## Tl3MnSc3S8 (R-3m)
r2SCAN meta-GGA results
E_above_hull: 42 meV/atom
cohesive energy: 4.40 eV per atom
density of states at the Fermi energy: 0.03 per eV per atom
band-structure Sommerfeld coefficient γ<sub>band</sub>: 0.9 mJ/(mol K²)
mass density: 4.91 g/cm3
ΔE<sub>f</sub> with SOC: -1.358 eV per atom

## CoPt<sub>2</sub>Si (Fmmm, orthorhombic)
PBEsol+DMFT results
γ: 24.796 mJ/(mol K²)

## NiRh<sub>3</sub> (Pmmm, orthorhombic)
r2SCAN meta-GGA results
E_above_hull: 36 meV/atom
cohesive energy: 5.21 eV per atom
density of states at the Fermi energy: 1.39 per eV per atom
band-structure Sommerfeld coefficient γ<sub>band</sub>: 13.16 mJ/(mol K²)
mass density: 11.67 g/cm3

## Al<sub>3</sub>IrSi<sub>2</sub>Zr<sub>3</sub> (P-62m, hexagonal)
r2SCAN meta-GGA results
E_above_hull: 79 meV/atom
cohesive energy: 5.77 eV per atom
density of states at the Fermi energy: 0.55 per eV per atom
band-structure Sommerfeld coefficient γ<sub>band</sub>: 11.70 mJ/(mol K²)
mass density: 6.58 g/cm3
ΔE<sub>f</sub> with SOC: -0.848 eV per atom

## Ca<sub>3</sub>GaIn<sub>2</sub> (P-3m1, trigonal)
r2SCAN meta-GGA results
E_above_hull: 35 meV/atom
cohesive energy: 2.85 eV per atom
density of states at the Fermi energy: 0.42 per eV per atom
band-structure Sommerfeld coefficient γ<sub>band</sub>: 6.00 mJ/(mol K²)
mass density: 4.31 g/cm3

## CoSi (P21/c), double counting: fixed, bands: pbesol, kelvin: 600
PBEsol+DMFT at 600 K with a fixed double counting results
magnetic-ion PDOS normalized to the total DOS at the poorer DMFT gap edge (0 when the gap is absent or determined by a wide band): 0.00 %
electronic heat capacity coefficient by DMFT: 1.2 mJ/(mol K²)
lab value: CoSi (P213): Sommerfeld coefficient 1 mJ/(mol K²) (at a low temperature, from the heat capacity, on a single crystal)

## CoGeTi (P-6m2, hexagonal)
PBEsol+DMFT results
γ: 12.816 mJ/(mol K²)

## B13C2 (R-3m)
r2SCAN meta-GGA results
phonon entropy at 50 K: 0 J/(mol K)
phonon entropy at 100 K: 6 J/(mol K)
phonon entropy at 200 K: 38 J/(mol K)
phonon entropy at 298 K: 88 J/(mol K)
phonon entropy at 600 K: 255 J/(mol K)
phonon entropy at 1000 K: 418 J/(mol K)

## Sr4MoWO8 (Cmmm)
PBEsol+DMFT results
γ: 44.07 mJ/(mol K²)

## K3AgHg2F9 (P-3m1)
r2SCAN meta-GGA results
E_above_hull: 54 meV/atom
cohesive energy: 3.03 eV per atom
density of states at the Fermi energy: 0.13 per eV per atom
band-structure Sommerfeld coefficient γ<sub>band</sub>: 4.5 mJ/(mol K²)
mass density: 4.99 g/cm3
ΔE<sub>f</sub> with SOC: -2.074 eV per atom

## Al<sub>2</sub>RuW (I4/mmm, tetragonal), keeping the WRuNi<sub>2</sub> lattice
PBEsol+DMFT results
γ: 5.856 mJ/(mol K²)

## Al<sub>3</sub>Co<sub>4</sub>Nb (I4/mmm, tetragonal)
PBEsol+DMFT results
γ: 37.728 mJ/(mol K²)

## IrRhTa (P6<sub>3</sub>/mmc, hexagonal)
r2SCAN meta-GGA results
E_above_hull: 82 meV/atom
cohesive energy: 7.44 eV per atom
density of states at the Fermi energy: 0.65 per eV per atom
band-structure Sommerfeld coefficient γ<sub>band</sub>: 4.59 mJ/(mol K²)
mass density: 17.36 g/cm3
ΔE<sub>f</sub> with SOC: -0.601 eV per atom

## amorphous Fe<sub>0.3</sub>Ni<sub>0.3</sub>Co<sub>0.28</sub>Zr<sub>0.12</sub>
r2SCAN meta-GGA results
remark: a learned potential made the glass
vibrational contribution to the entropy at 300 K: 3.76 k_B per atom
zero-point energy: 34.1 meV/atom

## MoSeTaTe<sub>3</sub> (P3m1, trigonal)
PBEsol+DMFT results
γ: 9.126 mJ/(mol K²)

## Ge<sub>2</sub>Ir<sub>4</sub>Sr (P4<sub>2</sub>/mnm, tetragonal)
r²SCAN, harmonic, at constant volume results
lattice specific heat at 298 K in the harmonic approximation (r2SCAN): 165.9 J/(mol K)

## ZrFeSi (P-62m), double counting: fixed, bands: pbesol, kelvin: 600
PBEsol+DMFT at 600 K with a fixed double counting results
magnetic-ion PDOS normalized to the total DOS at the poorer DMFT gap edge (0 when the gap is absent or determined by a wide band): 0.00 %
electronic heat capacity coefficient by DMFT: 12 mJ/(mol K²)

## Br<sub>12</sub>Ca<sub>3</sub>Cs<sub>4</sub>Rb (Im-3m, cubic)
r²SCAN+rVV10 results
E_above_hull: 97 meV/atom
cohesive energy: 3.43 eV per atom
density of states at the Fermi energy: 0.77 per eV per atom
band-structure Sommerfeld coefficient γ<sub>band</sub>: 36.4 mJ/(mol K²)
mass density: 3.59 g/cm3

## Ti2NbAl9 (P-3m1)
GGA-PBEsol results
isotropically averaged linear thermal expansion coefficient (TEC) at 300 K: 11.50 ppm/°C
mean Gruneisen parameter ⟨γ⟩ (300 K): 1.687
molar heat capacity at constant pressure and 300 K: 274.3 J/(mol K)
entropy at 298.15 K: 283.3 J/(mol K)

## AlMgPt (Pnma, orthorhombic)
r2SCAN meta-GGA results
E_above_hull: 0.0 meV/atom
cohesive energy: 4.58 eV per atom
density of states at the Fermi energy: 0.33 per eV per atom
band-structure Sommerfeld coefficient γ<sub>band</sub>: 2.31 mJ/(mol K²)
mass density: 8.12 g/cm3
ΔE<sub>f</sub> with SOC: -0.900 eV per atom

## amorphous Al<sub>0.32</sub>Ta<sub>0.07</sub>Te<sub>0.61</sub>O<sub>1.88</sub>
r²SCAN+rVV10 results
remark: a learned potential made the glass
vibrational contribution to the entropy at 300 K: 2.53 k_B per atom
zero-point energy: 70.9 meV/atom

## monoclinic Ce$_{2}$AuS$_{4}$ (C2/m)
r²SCAN+rVV10 results
E_above_hull: 59 meV/atom
cohesive energy: 5.27 eV per atom
density of states at the Fermi energy: 1.07 per eV per atom
band-structure Sommerfeld coefficient γ<sub>band</sub>: 17.64 mJ/(mol K²)
mass density: 5.68 g/cm3
ΔE<sub>f</sub> with SOC: -1.723 eV per atom

## BaCuPdSi (R3m, rhombohedral)
r2SCAN meta-GGA results
E_above_hull: 96 meV/atom
cohesive energy: 4.18 eV per atom
density of states at the Fermi energy: 0.39 per eV per atom
band-structure Sommerfeld coefficient γ<sub>band</sub>: 3.68 mJ/(mol K²)
mass density: 6.28 g/cm3

## Sn4(PO4)3 (R3c)
r2SCAN meta-GGA results
E_above_hull: 109 meV/atom
cohesive energy: 4.94 eV per atom
density of states at the Fermi energy: 0.37 per eV per atom
band-structure Sommerfeld coefficient γ<sub>band</sub>: 16.7 mJ/(mol K²)
mass density: 3.87 g/cm3
ΔE<sub>f</sub> with SOC: -1.923 eV per atom